Simulation summary

When the (100) face of calcium copper oxide (Ca₂Cu₃O₅) (Cmmm, No. 65) (Ca₂Cu₃O₅-terminated, with Ca₂Cu₃O₅ beneath, from the bulk band edges) is calculated with r2SCAN, the surface IP is 4.71 eV.
We ran a hydrogen-like model (on r2SCAN+rVV10's band mass) on the Ge_Ga defect in zinc gallium tin antimonide (ZnGaSnSb₃) (Imm2, No. 44) (remark: a hydrogen-like estimate) and found that its ionisation energy of the defect's deepest level with respect to the closer band edge is 0.00 eV and its ionisation energy ΔE_D of the germanium donor is 0.00 eV.
When magnesium nitride (Mg₃N₂) (P6₃/mmc, No. 194) is calculated with HSE06, the computed VBM–CBM gap is 2.51 eV. In experiments on Mg3N2 (Ia-3), the band gap is 2.8 eV.
We ran r2SCAN+rVV10 on Cu₂BeSiTe₄ (I4̄2m, No. 121) and found that its absolute value of eQV_zz/h at the beryllium nucleus is 0.062 MHz, its highest-frequency Be NQR line is 0.031 MHz, its principal component of the electric field gradient at the silicon site is 0.50 ×10²¹ V/m², its electric field gradient asymmetry η at the silicon nucleus is 0.00, its principal component of the electric field gradient at the tellurium site is 43.5 ×10²¹ V/m² and its electric field gradient asymmetry η at the tellurium nucleus is 0.44.
We ran r2SCAN+D3(BJ) on magnesium platinum sulfide (MgPt₃S₈) (R3̄m, No. 166) and found that its min. optical phonon freq. at Γ (imag. as negative) is 74.81 cm^-1.
We ran r2SCAN on the (100) surface of Co3Pt5 (P4/mmm) (ending in half a plane of Co2Pt2 over CoPt3) and found that its tensile surface stress τ averaged over in-plane directions is 3.2 N/m.
When ZrTiGa2 (P4/mmm) is calculated with r2SCAN, the ε_2^inter(0.5 eV) is 55, the ε_2^inter(0.75 eV) is 41, the ε_2^inter(1 eV) is 30, the ε_2^inter(1.25 eV) is 27, the ε_2^inter(1.5 eV) is 22 and the ε_2^inter(2 eV) is 17.
We ran r2SCAN on intermetallic ZrAu₂ (I4/mmm, No. 139) and found that its N(E_F) including spin-orbit coupling is 0.33 per eV per atom.